DFT results

germanium (space group C2/m, No. 12) | r²SCAN | volume: 23.8 Å³/atom [experiment: Ge (Fd-3m): volume 22.64 Å³/atom (298 K, diffraction)]
K3BaCl5 (space group Pmm2, No. 25) | r²SCAN | volume: 31.2 Å³/atom
PbGeF6 (space group R-3, No. 148) | r²SCAN | volume: 12.6 Å³/atom
Sr3SnO (space group P6_3/mmc, No. 194) | r2SCAN+rVV10 | volume: 27.6 Å³/atom
Cs2SnH4F10 (space group P2_1/c, No. 14) | r²SCAN | volume: 15.3 Å³/atom
Sc4Ru2PdGa (space group R-3m, No. 166) | r²SCAN | volume: 17.1 Å³/atom
Ta10Ga6N (space group P-31m, No. 162) | r²SCAN | volume: 15.7 Å³/atom
GeRu2O5 (space group I4_1/amd, No. 141) | r²SCAN | volume: 12.2 Å³/atom
Fr2AgFeF6 (space group Fm-3m, No. 225) | r2SCAN+U | volume: 17.9 Å³/atom
Y3NiAl3Si2 (space group P-62m) | r²SCAN | volume: 18.8 Å³/atom
CS2 (space group Pbcn), at 0.5 GPa | r2SCAN+D3(BJ) | volume: 24.7 Å³/atom
SrRu2Ge2 (space group I4/mmm, No. 139) | BLYP | volume: 21.0 Å³/atom
Be3ZnSe4 (space group P-43m), at 7.5 GPa | PET-OMat-S (machine-learned potential) | volume: 17.2 Å³/atom
Sr2MnFeO6 (space group Fm-3m, No. 225) | r2SCAN+U | volume: 11.4 Å³/atom
B2 SmZn | r²SCAN | volume: 23.7 Å³/atom [experiment: volume 23.76 Å³/atom (diffraction)]
ordered Y2Al0.5Ga0.5Si2 (space group C2/m, No. 12) | r²SCAN | volume: 20.4 Å³/atom
TlHSO4 (space group P2_1/c, No. 14) | r2SCAN+rVV10 | volume: 13.9 Å³/atom
Na2SICl3Br2 (space group Fmm2, No. 42) | LDA (remark: doubtful: it relaxed to a cell whose proportions differ from the given one's by over 8%) | volume: 26.2 Å³/atom
La5Sn2O12 (space group C2/m, No. 12) | r²SCAN | volume: 15.9 Å³/atom
Sr3Cu2Fe2O5Se2 (space group I4/mmm, No. 139) | PBEsol | volume: 14.4 Å³/atom
LiAl4InS4Se4 (space group P-42m, No. 111) | HSE06 | volume: 23.5 Å³/atom
La2NpO4S (space group R-3m, No. 166) | r2SCAN+U | volume: 17.3 Å³/atom
Bi3O4Br (space group P4/mmm, No. 123) | LDA | volume: 17.2 Å³/atom [experiment: Bi3O4Br (Pnna): volume 19.23 Å³/atom (diffraction)]
Fe5Ga3Ge2 (space group P4/mmm), no spin | r²SCAN | volume: 11.6 Å³/atom
Pd2Au8InSn (space group P-1, No. 2) | PET-OMat-S (machine-learned potential) | volume: 18.2 Å³/atom
MgTiPdIn (space group F-43m, No. 216) | PBEsol | volume: 17.3 Å³/atom
Na2Li5Sn4 (space group R-3m, No. 166) | r²SCAN | volume: 23.2 Å³/atom [experiment: volume 21.01 Å³/atom (diffraction)]
C6H10INO2 (space group P-1), at 4 GPa | r2SCAN+D3(BJ) | volume: 8.3 Å³/atom [experiment: C6H10INO2 (P-1) at ambient pressure: volume 10.57 Å³/atom (293 K, diffraction)]
LaPrMn4Si4 (space group P4/mmm, No. 123) | r²SCAN | volume: 18.3 Å³/atom
ordered Cs0.5Rb0.5BiO2 (space group C2, No. 5) | r²SCAN | volume: 23.1 Å³/atom
C6H12O6Re2S2 (space group P-1, No. 2) | r2SCAN+rVV10 | volume: 10.9 Å³/atom [experiment: volume 11.32 Å³/atom (173 K, diffraction)]
chalcopyrite silver gallium sulfide (space group I-42d, No. 122), uniaxially strained by -1.5% along [001] | r²SCAN | volume: 21.4 Å³/atom [experiment: unstrained AgGaS2 (I-42d): volume 21.30 Å³/atom (diffraction)]